r2SCAN run on RaPu(PO4)2 (C2/c) finished: magnetic moment = 0.33 μB per atom
r2SCAN+rVV10 run on AlGe8Sb (Imm2) finished: magnetic moment = 0.00 μB per atom
r2SCAN run on MnNi3Rh4 (Pmma) finished: magnetisation = 0.59 T, spin polarisation at Fermi level = -43 %
r2SCAN run on a-Ti0.65Ba0.35O1.65 (remark: a learned potential made the glass) finished: static dielectric constant = 19.7
r2SCAN+D3, Reuss's bound, as under hydrostatic pressure run on 2H-MoSe2 (P63/mmc) finished: bulk modulus = 41 GPa; vs observed: bulk modulus = 45.7 GPa (2H, high-pressure X-ray diffraction)
r2SCAN+rVV10 run on CdZrBr6 (P-31c) finished: energy above hull = 6 meV/atom, cohesive energy = 3.40 eV/atom, density = 4.58 g/cm³
r2SCAN run on MnRuIr4 (Pmmm) finished: states at the Fermi level = 0.89 per eV per atom
r2SCAN+rVV10 run on BaAg2SnSe4 (I222) finished: percent change of axes for 1 percent of volume (a) = 0.03, percent change of axes for 1 percent of volume (b) = 0.48, percent change of axes for 1 percent of volume (c) = 0.50
r2SCAN+rVV10 run on a-B0.37H0.3N0.25C0.08 (2.038 g/cm3) (remark: a learned potential made the glass; this method failed its lab check; its conductivities tend to be low) finished: Allen-Feldman thermal conductivity (100 K) = 0.374 W/(m K), Allen-Feldman thermal conductivity (150 K) = 0.615 W/(m K), Allen-Feldman thermal conductivity (200 K) = 0.832 W/(m K), Allen-Feldman thermal conductivity (250 K) = 1.02 W/(m K), Allen-Feldman thermal conductivity (400 K) = 1.41 W/(m K), Allen-Feldman thermal conductivity (500 K) = 1.57 W/(m K)
r2SCAN run on Hf2NiCu3Al2 (P3m1) finished: formation energy = -0.44 eV per atom
PET-MAD-S 1.6 (machine-learned potential) run on molybdenum trisulphide (Imma) finished: highest zone-centre vibration of the computed cell = 467.1 cm⁻¹
HSE06 with spin-orbit coupling run on Rb2TeCl4 (P4/mmm) finished: calculated band gap = 2.40 eV
SOGGA run on Ga5N2As3 (R3m), at 12 GPa finished: lowest optical phonon at the zone centre (negative if imaginary) = 23.56 cm⁻¹
r2SCAN+rVV10 run on a-Si0.54Ge0.27Al0.19O1.905 (remark: a learned potential made the glass; the cells have voids) finished: mean Born charge (Al) = 2.66 e, mean Born charge (Ge) = 3.18 e, mean Born charge (O) = -1.63 e, mean Born charge (Si) = 3.23 e
r2SCAN+rVV10 run on CdCl2-type CdBr2 (R-3m), at 300 K finished: lattice thermal conductivity within one 100 nm grain (a) = 1.9 W/(m K), lattice thermal conductivity within one 100 nm grain (b) = 1.9 W/(m K), lattice thermal conductivity within one 100 nm grain (c) = 0.49 W/(m K)
r2SCAN+U run on RbCoVF6 (C2/c) finished: formation energy = -2.92 eV per atom
r2SCAN run on Pd6Au5Bi (Immm) finished: electrons per atom (filled shells, Pd 4d) = 9.4, band centre from the Fermi level (filled shells, Pd 4d) = -2.39 eV, electrons per atom (filled shells, Au 5d) = 9.7, band centre from the Fermi level (filled shells, Au 5d) = -4.00 eV, electrons per atom (filled shells, Bi 6s) = 1.7, band centre from the Fermi level (filled shells, Bi 6s) = -11.47 eV
r2SCAN run on KErO2 (R-3m) finished: highest phonon frequency = 534 cm-1, highest longitudinal phonon frequency at gamma = 529 cm-1, mean phonon frequency = 260 cm-1, Debye temperature of the mean phonon frequency = 499 K, widest phonon gap = 17 cm-1, zero point energy = 48.4 meV/atom
r2SCAN run on Pd2CuIn (P4/mmm) finished: mean Bader charge (Pd) = -0.44 e, mean Bader charge (Cu) = 0.13 e, mean Bader charge (In) = 0.74 e
r2SCAN run on Ti4CN3 (R-3m) finished: spin polarisation of the current, negative for the minority spin = 0.00 %, lowest plasma frequency of any direction = 5.52 eV, highest plasma frequency of any direction = 6.44 eV, resistivity times mean free path = 8.5 10⁻¹⁶ Ω m², resistivity times mean free path, along the best axis = 7.9 10⁻¹⁶ Ω m², resistivity times mean free path, along the worst axis = 10.2 10⁻¹⁶ Ω m²
AM05 run on PdNiSn (P4/nmm) finished: density of states within about 0.2 eV of the Fermi level = 0.262 states/eV per atom
r2SCAN+U run on MnP2O7 (P21/c) finished: formation energy = -2.25 eV per atom
r2SCAN with HSE06 band edges run on strontium orthogermanate (Fddd), nitrogen dopant on an oxygen site finished: transition level above valence band (+1/0) = 1.25 eV, transition level below conduction band (+1/0) = 3.98 eV, transition level above valence band (0/-1) = 2.92 eV, transition level below conduction band (0/-1) = 2.31 eV
r2SCAN+rVV10 with HSE06 band edges run on CdGaSbS (R3m), antimony vacancy, in the growth environment that most promotes this defect (remark: further charges may be stable) finished: formation energy with Fermi level in mid gap = 2.40 eV